First-principles data

Within HSE06, CuNbO3 (space group R-3) is found to have a volume of 12 A^3/atom. When CuNbO3 (C2/m) is measured, the volume is 13.54 Å³/atom (diffraction).
Within r2SCAN+rVV10, Si(NH3)2F4·2NH3 (space group Cmce) is found to have an electron effective mass m* of 0.56 mₑ.